Calculations on cubic Mn₃GeS₄ (Pm3̄m) with r2SCAN+rVV10 yield a largest atomic moment of 4.30 μB, a magnetisation of 0.00 T and a lead of parallel spins over the best other order of -113 meV per magnetic atom. Calculations on zincblende zinc(II) sulfide with PBE+D3 yield a mean electron mass of 0.18 electron masses. As measured, ZnS (F-43m) has an electron mass of 0.3 m_e (zincblende, 298 K). With r2SCAN+rVV10, we obtain for monoclinic PbTlRbS₂ (P2₁/m) a density of 6.07 g/cm³, an energy above competing phases of -20 meV/atom and a cohesive energy of 3.31 eV/atom. Calculations on cubic BiSc₃N (Pm3̄m) with GGA-PBE yield an energy of formation of -1.0 eV per atom. Calculations on rock-salt PbSe (Fm-3m) with GGA-PBE (remark: doubtful) yield a mean linear thermal expansion coefficient at 300 K of 26.97 10⁻⁶/K and a mean Grüneisen parameter at 300 K of 2.772. When it is measured, the linear thermal expansion coefficient is 19.4 10⁻⁶/K (295 K) and the Grüneisen parameter is 1.65 (NaCl type). Calculations on a freestanding sheet of BiSnSbTe₄ with GGA-PBEsol (remark: doubtful: it includes the strain energy of another functional's geometry) yield an energy of formation of -0.2 eV per atom. With r²SCAN, we obtain for CsUO3Cl (P21/m) a share of the heat-carrying phonons' scattering that is by four-phonon collisions at 300 K by the Boltzmann equation in r2SCAN of 20 %. With r2SCAN+rVV10, we obtain for monoclinic HgCaOBr₂ (P2₁/c) a calculated least direct gap of 2.50 eV. With CHGNet 0.3.0 (machine-learned potential), we obtain for trigonal Zn₅NiO₆ (P3m1) ((0001) in-plane biaxial strain of +1%) an energy relative to the unstrained cell of 1.355 meV/atom and a mean in-plane stress, positive in tension of 1.763 GPa. With GGA-PBEsol, we obtain for rhombohedral AgNO₃ (silver(I) nitrate) (R3̄c) (remark: doubtful) a mean electron mass of 2.08 electron masses. Calculations on ThMgSb (I4/mmm) with GGA-PBE yield a net moment of 0.0 μB per atom. Calculations on tetragonal rutile stannic oxide ((001) in-plane biaxial strain of -0.5%) with GGA-PBEsol yield a strain normal to the (001) plane of 0.368 %. With DD-r2SCANH with spin-orbit coupling, we obtain for trigonal ScCuS₂ (P3m1) a calculated band gap of 1.7 eV. When it is measured, the band gap is 2.05 eV (powder, diffuse reflection spectroscopy). Calculations on orthorhombic AgPtAc₂ (010) (Pmc2₁) with RPBE yield an adsorption energy of H by RPBE of -0.29 eV, an adsorption energy of CO by RPBE of -0.76 eV and an adsorption energy of H less that of CO by RPBE of 0.47 eV. Calculations on InSe, doped with 10^16.65 cm⁻³ Mg, grown at 600 °C with anion share 0.8 with VASP (PBEsol with hybrid band edges) (remark: in holes, at the solubility limit) yield a log10 of the doping limit per cm³ of 1.120. Calculations on tetragonal InCuPt₂ (P4/mmm) with GGA-PBEsol yield an elastic constant C13 of 165.8 GPa, an elastic constant C33 of 262.6 GPa, an elastic constant C44 of 83.92 GPa, a Poisson's ratio (Hill average) of 0.339, a longitudinal speed of sound in a polycrystal of 4.346 km/s and a transverse speed of sound in a polycrystal of 2.145 km/s. With PET-OMAD-S (machine-learned potential), we obtain for monoclinic AlIn₂P₂As (Cm) a volume of 24 Å³ per atom. Calculations on tetragonal SnTl₄Te₃ (I4/mcm) with r²SCAN yield a net moment of 0.0 μB per atom. Calculations on tetragonal Cu₂ScSi₂ (I4/mmm) with phonons alone in r2SCAN, at 300 K yield a mean free path of electrons at 300 K in r2SCAN of 19.4 nm. Calculations on tetragonal ScBSe₃ (I4̄m2) ((001) in-plane biaxial strain of +3%) with GGA-PBE yield a strain normal to the (001) plane of -1.202 %. Calculations on Y2O2(CN2) (P-3m1) with r2SCAN+rVV10 yield a net moment of 0.0 μB per atom. With r²SCAN, we obtain for A15 Nb₃Sb (uniaxially strained by -2.4% along [001]) a calculated band gap of 0.0 eV. When unstrained Nb3Sb (A15, Pm-3n) is measured, the band gap is 0 eV (a metal, no gap). With rev-vdW-DF2, we obtain for ErI3 (R-3) a density of 5.55 g/cm³ and an energy above competing phases of -210 meV/atom. In the lab, it shows a density of 5.5 g/cm³ (hexagonal, approximate). Calculations on tetragonal FeAg₂Ba₂O₂Se₂ (I4/mmm) with r²SCAN yield a volume of 20 Å³ per atom. With r²SCAN, we obtain for hexagonal NpHS (P6̄m2) a density of 9.01 g/cm³, an energy above competing phases of -83 meV/atom and a cohesive energy of 4.79 eV/atom. With r2SCAN, of the electrons alone, at long wavelengths, we obtain for monoclinic Sn₆TiF₁₆ (C2/c) a birefringence of 0.057 and a refractive index of 1.811. Calculations on CaLaRu2Rh2 (Imm2) with r²SCAN yield a volume of 18 Å³ per atom. Calculations on tetragonal Cu₂KRbF₆ (P4/m) with HSE yield a largest atomic moment of 0.81 μB, a magnetisation of 0.00 T and a lead of parallel spins over the best other order of -29 meV per magnetic atom. Calculations on hexagonal SnYb₂ (P6₃/mmc) with r²SCAN yield a shear modulus of 29.5 GPa and a Young's modulus of 73 GPa. With r²SCAN, we obtain for MnPdGa4 (F222) a volume of 15 Å³ per atom. Calculations on orthorhombic SiOSe (Cmc2₁) with HSE yield a calculated least direct gap of 4.75 eV. With r²SCAN, we obtain for Ti2TaGe (P4/mmm) an energy of formation of -0.4 eV per atom.